Computed values

Within r²SCAN, Ge1 O6 Si2 (space group C2) is found to have a density of 3.21 g/cm³, an energy above competing phases of 29 meV/atom and a cohesive energy of 5.95 eV/atom.

Bi1 Ir2 S2 Sb1 (space group P2_1) was studied in r2SCAN+rVV10, where its bulk modulus equals 152 GPa.

Within PBE, Ge2 Hf1 O8 Ti1 (space group C222) is found to have a static permittivity of 14.7.

Within r²SCAN, Ca3 Pt2 (space group R-3) is found to have a density of 6.78 g/cm³, an energy above competing phases of -24 meV/atom, a cohesive energy of 4.43 eV/atom and a states at Fermi level of 0.38 per eV per atom.

The (010) surface of GeSc2SeTe3 (space group Imm2) (5.7 Å film) was studied in HSEsol, where its surface electron affinity equals 3.91 eV.

Bi1 O3 Ra1 (space group Pm-3m) was studied in r²SCAN, where its energy of formation equals -1.93 eV per atom.

Within PET-MAD-S 1.6 (machine-learned potential), rutile tin dioxide (space group P4_2/mnm) (-0.75% (001) biaxial strain) is found to have a volume of 12.0 Å³ per atom. In the lab, unstrained SnO2 (P42/mnm) shows a volume of 11.91 Å³/atom (diffraction).

Ba4Ir4B3 (space group Cm) was studied in r²SCAN, where its net moment equals 0.00 μB per atom.

S1 Se3 W2 (space group P-6m2) was studied in r2SCAN+D4 (remark: or more), where its hole mass in the heaviest direction equals 50 mₑ.

Mg3Sb2 (space group P-3m1) (-0.5% uniaxial strain along [11-20]) was studied in r²SCAN, where its volume equals 26.1 Å³ per atom. When unstrained Mg3Sb2 (P-3m1) is measured, the volume is 26.18 Å³/atom (diffraction).

Within r²SCAN, CrB-type YCo (space group Cmcm) is found to have an energy of formation of -0.10 eV per atom.

Within r²SCAN, uranium dialuminide (UAl2) (space group P6_3/mmc) is found to have a density of 8.28 g/cm³, a cohesive energy of 4.49 eV/atom and a states at Fermi level of 0.57 per eV per atom. Experiment gives UAl2 (MgCu2 type, Fd-3m) a density of 8.28 g/cm³ (X-ray diffraction).

Within r2SCAN, of the electrons alone, C1 I3 Mg1 N1 S1 (space group Pmn2_1) is found to have a birefringence of 0.994 and a refractive index of 2.154.

F2 Hg1 Li2 O1 (space group Cmc2_1) was studied in r2SCAN, for one domain at 0 K, where its size of the longitudinal piezoelectric coefficient d along c equals 1.0 pC/N.

rhombohedral barium titanate (temperature: 300) was studied in r²SCAN, where its lattice thermal conductivity in its best direction at 300 K by the Boltzmann equation in r2SCAN equals 7.31 W/(m K), its lattice thermal conductivity in its worst direction at 300 K by the Boltzmann equation in r2SCAN equals 7.18 W/(m K), its ratio of the best direction's lattice thermal conductivity to the worst's at 300 K by the Boltzmann equation in r2SCAN equals 1.02, its mean lattice thermal conductivity with one isotope of each element at 300 K by the Boltzmann equation in r2SCAN equals 7.30 W/(m K), its mean width of the phonons, as a share of their frequency, at 300 K by the Boltzmann equation in r2SCAN equals 2.5 % and its share of the lattice thermal conductivity that is tunnelling between modes at 300 K by the Boltzmann equation in r2SCAN equals 5 %.

beta-cobalt aluminide (uniaxial strain ε = +1.5% along [110]) was studied in BLYP, where its lowest optical phonon at the zone centre (negative if imaginary) equals 275.3 cm⁻¹.

beryllium azide (Be(N3)2) (space group I-42d) was studied in r²SCAN, where its computed band gap equals 4.89 eV.

zinc germanium nitride (ZnGeN2) (space group R-3m) (-2.4% (0001) biaxial strain) was studied in RPBE, where its volume equals 9.8 Å³ per atom. Experimentally, unstrained ZnGeN2 (Pna21) has a volume of 11.40 Å³/atom (diffraction).

Within PBE+D4, As1 B2 Sb1 (space group P-4m2) (+2.4% (001) biaxial strain) is found to have a computed smallest direct gap of 0.624 eV.

Within PBEsol, cubic perovskite magnesium titanate is found to have a density of 3.640 g/cm³, a mean distance to the nearest neighbour of 2.057 Å, a lattice constant a of 3.799 Å and a mean distance from the Mg site to its 12 nearest neighbours of 2.686 Å. In experiments on MgTiO3 (hexagonal, R-3), the density is 4 g/cm³ (approximate).

Within isotropic Eliashberg theory in PBEsol, TaNb2C3 (space group P63/mmc) is found to have a superconducting temperature by isotropic Eliashberg theory of 9.6 K.

Bi1 Sc1 Se2 (space group R-3m) was studied in r2SCAN+rVV10, where its net moment equals 0.00 μB per atom.

F6 Mn1 Tc1 (space group P4_2nm) was studied in HSE06, where its computed least direct gap equals 3.88 eV.

NbMo3 (space group Cmmm) was studied in PET-OMAD-S (machine-learned potential), where its energy of formation equals -0.04 eV per atom.

cadmium telluride (CdTe) (at p = 1 GPa) was studied in SevenNet-0 (machine-learned potential), where its volume equals 35.5 Å³ per atom. When CdTe (F-43m) at ambient pressure is measured, the volume is 34.01 Å³/atom (diffraction).

Within r²SCAN, ScAlSe3 (space group C2/m) is found to have an electronic permittivity of 6.96, a lowest optical vibration of 47 cm⁻¹, a highest vibration at Γ, with the longitudinal shift of 422 cm⁻¹, a total width of the hyperbolic ranges of 205 cm⁻¹ and a lowest polar vibration of 47 cm⁻¹.

Within r²SCAN, Cd2 F7 K3 (space group Cmc2_1) is found to have a density of 3.82 g/cm³, an energy above competing phases of 5 meV/atom and a cohesive energy of 3.64 eV/atom.

Within r2SCAN+rVV10, BaNb2Te4 (space group Pmm2) is found to have a net moment of 0.00 μB per atom.

Co4 H1 Ni5 (space group I4/mmm) (double counting: fixed, kelvin: 600) was studied in PBEsol+DMFT at 600 K with a fixed double counting, where its magnetic ions' share of the states at the poorer edge of the gap by DMFT, taken as 0 if there is no gap or a wide band sets it equals 0.0 % and its mean lasting moment of the Co atoms by DMFT equals 1.0 μB.

RbIrF7 (space group P-1) was studied in r²SCAN, where its computed band gap equals 0.00 eV.

Within r²SCAN, SrCdSe2 (space group P3m1) is found to have a density of 4.86 g/cm³, an energy above competing phases of 125 meV/atom and a cohesive energy of 3.43 eV/atom.

Within r2SCANh, Cr2 O6 V1 (space group Pna2_1) is found to have a largest atomic moment of 2.12 μB, a magnetisation of 0.67 T and a lead of parallel spins over the best other order of 10 meV per magnetic atom.